First-principles data

[r2SCAN shifted to the HSE06 gap] Na3Ca2TaS6 (C2/m): calculated absorption onset relative to the band gap = 0.31 eV, direct-transition absorption onset at α = 10 × 10⁴ cm⁻¹ = 2.86 eV, linear absorption coefficient (direct transitions, 589 nm) = 0.00 per μm, photovoltaic efficiency limit of a 0.5 μm film from direct optical transitions = 7.9 %
[r²SCAN] orthorhombic Zr3Rh4In (Pmma, No. 51): reflectance (λ = 450 nm) = 46 %, reflectance (λ = 550 nm) = 42 %, reflectance (λ = 633 nm) = 41 %, reflectance (λ = 650 nm) = 42 %
[r²SCAN] CaLaMg4Ir2 (Amm2): real part ε1 of the complex permittivity for 633 nm light = -2.1, imaginary dielectric function ε2(633 nm) = 15
[r²SCAN] Y4FeB14 (P4/mnc): shortest B–B bond length = 1.68 Å, nearest-neighbour bond length d(Fe–B) = 2.16 Å, nearest-neighbour bond length d(Y–B) = 2.65 Å
[r²SCAN] monoclinic In2O3 (C2/m, No. 12), on the lattice of Sc2O3: static dielectric constant = 14.9
[r2SCAN+rVV10] rhombohedral MgIn10Se10S6 (R3m, No. 160): mean atomic volume = 25.1 Å^3/atom
[r²SCAN] orthorhombic Ba2PtH6 (Cmce, No. 64): mean atomic volume = 14.5 Å^3/atom
[r²SCAN] cubic Cs2RbIrO6 (Fm-3m, No. 225): formation energy = -1.12 eV per atom
[r2SCAN+U] monoclinic MnCl2F (C2/m, No. 12): paramagnetic Curie–Weiss temperature = 131 K
[r²SCAN] hexagonal Ti6Ga2Al (P-62m, No. 189): Ti 3d PDOS per atom integrated over occupied states = 2.9, barycentre of the filled part of the Ti 3d band referenced to the Fermi energy = -1.22 eV, Ga 4s PDOS per atom integrated over occupied states = 1.2, barycentre of the filled part of the Ga 4s band referenced to the Fermi energy = -6.62 eV, Ga 4p PDOS per atom integrated over occupied states = 2.6, barycentre of the filled part of the Ga 4p band referenced to the Fermi energy = -2.32 eV
[r²SCAN] La2Sn1.8Zr0.2O7 (Fd-3m, No. 227), disordered solid solution: formation energy = -2.91 eV per atom
[HSE06] monoclinic PdGeS3 (C2/m, No. 12), Pd vacancy: (2+/1+) defect level above the top of the valence band = 0.28 eV, (2+/1+) defect level below the bottom of the conduction band = 1.95 eV, (1+/0) defect level above the top of the valence band = 0.30 eV, (1+/0) defect level below the bottom of the conduction band = 1.92 eV, (0/1-) defect level above the top of the valence band = 0.98 eV, (0/1-) defect level below the bottom of the conduction band = 1.24 eV
[r²SCAN] CsKFe2S4 (C2): molecular-field ordering temperature = 1980 K, paramagnetic Curie–Weiss temperature = -2280 K, magnon band width = 233 meV
[mBEEF] tetragonal YVO4 (I41/amd, No. 141): mean atomic volume = 13.4 Å^3/atom [measured: volume = 13.28 Å³/atom (diffraction)]
[HSE06] KFeF6 (R-3) (remark: doubtful): hole effective mass mh* harmonically averaged over directions = 6.488 m0
[r²SCAN] BaSi(AsO4)2 (C2/m): elastic tensor component C46 = -8.2 GPa